According to HSE06, post-perovskite calcium stannate has a calculated E_gap of 4.3 eV. In the lab, CaSnO3 (Pnma) shows a band gap of 4.4 eV (powder, diffuse reflectance).
At the HSE06 level, HfMo3Se2Te6 (space group P3m1, trigonal) shows a calculated E_gap of 0.0 eV.